Simulation summary

Task: estimate the PET-OMat-S (machine-learned potential) result for trigonal Ta2V in P-3m1.
Answer: volume 16.9 Å³/atom

Task: estimate the r²SCAN+rVV10 result for orthorhombic TlNaBr4 in Cmcm.
Answer: volume 32.6 Å³/atom

Q: What does rVV10 give for rhombohedral Y2CI2 in R-3m?
A: The volume is 27.4 Å³/atom.

Q: What does r2SCAN meta-GGA give for Y5CSe4 in I4/m?
A: The volume is 22.6 Å³/atom.

Measurements on CaMoO4 (I41/a) find a volume of 12.99 Å³/atom (298 K, diffraction).
Task: estimate the PBE0 result for powellite (calcium molybdenum oxide).
Answer: volume 13.1 Å³/atom

Task: estimate the r²SCAN+rVV10 result for Ni4AgSb in C2/m.
Answer: volume 12.9 Å³/atom

Task: estimate the r2SCAN meta-GGA result for Zn4SeS2Te in I-4.
Answer: volume 22.4 Å³/atom

Experimentally, CrAs (Pnma) has a volume of 15.57 Å³/atom (diffraction).
Q: What does BLYP give for orthorhombic chromium monoarsenide (CrAs) in Pnma?
A: The volume is 17.3 Å³/atom.

Q: What does r2SCAN meta-GGA give for a random alloy of LaCu0.5Pt0.5Ge2 in Cmcm?
A: The volume is 20.7 Å³/atom.

Q: What does r2SCAN meta-GGA give for MnV4S8 in F-43m?
A: The volume is 18.3 Å³/atom.

Measurements on Ba3Ga3N5 (C2/c) find a volume of 17.38 Å³/atom (293 K, diffraction).
Task: estimate the r²SCAN+rVV10 result for Ba3Ga3N5 in C2/c.
Answer: volume 17.2 Å³/atom

Task: estimate the r2SCAN meta-GGA result for monoclinic Au4PdMn in C2/m.
Answer: volume 16.9 Å³/atom